Simulation summary

When Ru3 Y4 (I-43m, No. 217) is calculated with r²SCAN, the zz component of the Y electric-field-gradient tensor in its principal axis system is 5.90 ×10²¹ V/m², the yttrium electric field gradient (EFG) asymmetry parameter is 0.00, the zz component of the Ru electric-field-gradient tensor in its principal axis system is 8.93 ×10²¹ V/m², the ruthenium electric field gradient (EFG) asymmetry parameter is 0.00, the Ru NQCC (absolute value) is 99.3 MHz and the highest Ru NQR frequency is 29.8 MHz.
We ran r²SCAN on Ge4 Ir1 Pd3 Sc2 (P-4m2, No. 115) and found that its real part of the dielectric constant at a wavelength of 633 nm is -2.1 and its imaginary part of the dielectric function at 633 nm is 21.
We ran r²SCAN+U on double perovskite Ba2MnWO6 and found that its shear modulus is 68 GPa and its Young's modulus (Y) is 175 GPa.
When Au4 Ba2 Ge3 Sb1 (P-4m2, No. 115) is calculated with r²SCAN, the shear modulus is 23.0 GPa, the Young's modulus (Y) is 62.5 GPa, the Poisson ratio is 0.36, the density is 9.78 g/cm³ and the hydrostatic bulk modulus is 72.0 GPa.
We ran r²SCAN on a complex of Zn at the In position and a missing In atom in cubic In2O3 (remark: Zn_In–v_In(-4) may not be converged) and found that its E(-1/-4) - E_VBM is 1.78 eV.
When the (010) surface of Rb2NaMnO4 (P21/m) (8.9 Å film) is calculated with r²SCAN, the surface electron affinity is 2.64 eV.
When Bi1 O6 Sc1 Sr2 (P2_1/c, No. 14) (T/K = 300) is calculated with r²SCAN, the wavenumber below which modes carry 50% of the heat in a polycrystal with 100 nm grains is 63 1/cm and the wavenumber below which modes carry 90% of the heat in a polycrystal with 100 nm grains is 239 1/cm.
We ran r²SCAN on In1 Mg1 Sc2 (Pmmm, No. 47) and found that its volume is 22.7 A^3/atom.
We ran GGA-PBEsol on In1 La1 O1 (P4/nmm, No. 129) and found that its a-axis lattice constant is 4.036 Å, its c lattice constant is 8.473 Å, its density is 6.491 g/cm³, its average nearest-neighbor distance is 2.615 Å and its average bond length from La to its 4 closest atoms is 2.346 Å.
When V5Fe6Zn (Immm) is calculated with r²SCAN, the DOS at the Fermi level is 0.88 per eV per atom.
We ran HSE06+SOC on electrons in Sr4PtO6 (R-3c) and found that its largest ratio of power factor to scattering time at 300 K is 24 ×10¹⁰ W/(m K² s), its largest ratio of power factor to scattering time at 600 K is 31 ×10¹⁰ W/(m K² s) and its largest ratio of power factor to scattering time at 900 K is 31 ×10¹⁰ W/(m K² s).
When CeHS (P63/mmc) is calculated with r²SCAN, the magnetic moment is 0.33 μB per atom.
We ran r²SCAN+rVV10 on As2 Sb1 Sn6 Te3 (C2/m, No. 12) and found that its D(E_F) with spin-orbit interaction is 0.53 per eV per atom.
We ran r²SCAN on Au2 Pd3 Sn8 (Cmmm, No. 65) and found that its DOS at the Fermi level is 0.45 per eV per atom.
When N at the S position in perovskite SrHfS3 (4c site at fractional coordinates (0.48, 0.25, 0.59), growth optimized for forming this defect) is calculated with r²SCAN with HSE06 band edges, the defect formation enthalpy with the Fermi energy at midgap is 1.60 eV.
We ran HSE06 on MgZnGa (P-6m2) and found that its calculated E_gap is 0.00 eV.
We ran r²SCAN+rVV10 on C9H9F3N2O3S (P2_1, No. 4) and found that its shear modulus is 5.5 GPa, its Young's modulus (Y) is 14.8 GPa, its Poisson ratio is 0.35, its density is 1.79 g/cm³, its hydrostatic bulk modulus is 15.4 GPa and its universal anisotropic index is 2.9.
When Gd3Si5 deposited on CdTe(110) is calculated with r²SCAN, the specific interfacial energy is 0.121 J m-2.
We ran r²SCAN on B2 C6 Mg1 (P2_1/c, No. 14) and found that its volume is 9.7 A^3/atom.
We ran r²SCAN+D3(BJ)-ATM on C9H9ClN2O2 (P-1) (+0.8% biaxial strain in the (001) plane) and found that its electron band mass is 2.74 m₀.
We ran r²SCAN on Cu2Sc2Ge4O13 (P21/m) (remark: without LO-TO splitting) and found that its ω_max(Γ) is 1000 1/cm.
We ran r²SCAN+SOC on TlSe-type KInS2 (I4/mcm, No. 140) and found that its valence-band spin splitting is 0.00 meV, its valence-band spin-splitting constant is 0.00 eV Å, its spin splitting of the conduction band is 0.00 meV and its coefficient α of the linear-in-k spin splitting in the conduction band is 0.00 eV Å.
When Al1 Be2 P1 Se2 (Cmc2_1, No. 36) is calculated with MPB, on r²SCAN with the gap of HSE06, the min. pitch of two adjacent waveguides operating at 450 nm is 474 nm.
We ran r²SCAN on KBe2(BO3)F2 (R32) and found that its elastic stiffness constant C11 is 240 GPa, its elastic stiffness constant C12 is 65.7 GPa, its elastic stiffness constant C13 is 19.4 GPa, its elastic stiffness constant C33 is 28.2 GPa, its elastic stiffness constant C44 is 21.9 GPa and its elastic stiffness constant C14 is 6.6 GPa.
We ran r²SCAN+SOC on free holes in Cs1 H2 O2 P1 (Pnma, No. 62) (remark: The holes are so heavy that they may hop rather than move in bands, which the calculation assumes) and found that its 300 K Seebeck coefficient when doped to 1e+18 carriers per cubic centimeter is 761 uV/K, its 300 K Seebeck coefficient when doped to 1e+19 carriers per cubic centimeter is 562 uV/K, its 300 K Seebeck coefficient when doped to 1e+20 carriers per cubic centimeter is 364 uV/K and its 300 K Seebeck coefficient when doped to 1e+21 carriers per cubic centimeter is 164 uV/K.
When CuNbO3 (P21/c) is calculated with HSE06+SOC, the σ/τ in the direction of maximum conductivity at zero doping and T = 900 K is 0.00027 ×10¹⁸ per Ω m s, the σ_2/τ (undoped, 900 K) is 0.00026 ×10¹⁸ per Ω m s and the undoped conductivity-to-relaxation-time ratio in the third most conductive principal direction at 900 K is 0.00012 ×10¹⁸ per Ω m s.
We ran r²SCAN on InAl3Se2Te4 (Imm2) and found that its density of electronic states g(E) within roughly 0.2 eV on either side of the Fermi level is 0.428 states/eV per atom.
When orthorhombic LiInS2 is calculated with r²SCAN+rVV10, the cohesive energy E_coh is 3.73 eV/atom.
In the lab, CoBr2 (P-3m1) shows a band gap of 3.0 eV (film, 1 layer, scanning tunnelling spectroscopy). We ran HSE06+D3 on CdI2-type CoBr2 (remark: D3 may have made this false) and found that its calculated E_g (direct) is 3.50 eV.
When Cr5 Mn3 O16 (Cm, No. 8) is calculated with r²SCAN+U, the calculated insulating-spin bandgap is 3.22 eV.
When electrons in HoAgPb (P63mc) is calculated with r²SCAN+SOC (remark: The undoped crystal's own electrons and holes change the coefficient by 10 μV/K or more up to 10²¹ per cm³ at 300 K, up to 10²¹ at 600 K and up to 10²¹ at 900 K, and the second set's often at heavier doping and lower temperature too. Those values hang on the overlap, and on giving electrons and holes the same relaxation time. r2SCAN can close a real gap), the 900 K Seebeck coefficient when doped to 1e+18 carriers per cubic centimeter is -34 uV/K, the 900 K Seebeck coefficient when doped to 1e+19 carriers per cubic centimeter is -34 uV/K, the 900 K Seebeck coefficient when doped to 1e+20 carriers per cubic centimeter is -36 uV/K and the 900 K Seebeck coefficient when doped to 1e+21 carriers per cubic centimeter is -42 uV/K.
When Ba3 O9 Sc4 (R-3, No. 148) is calculated with r²SCAN, the electron DOS mass m_de is 5.4 m₀, the effective density of states in the conduction band at 300 K is 3.2e+20 per cm³, the energy distance from the lowest conduction band to the next is 0.31 eV, the m_h is 1.8 m₀, the density of states effective mass of holes is 1.8 m₀ and the effective density of states in the valence band at 300 K is 6.3e+19 per cm³.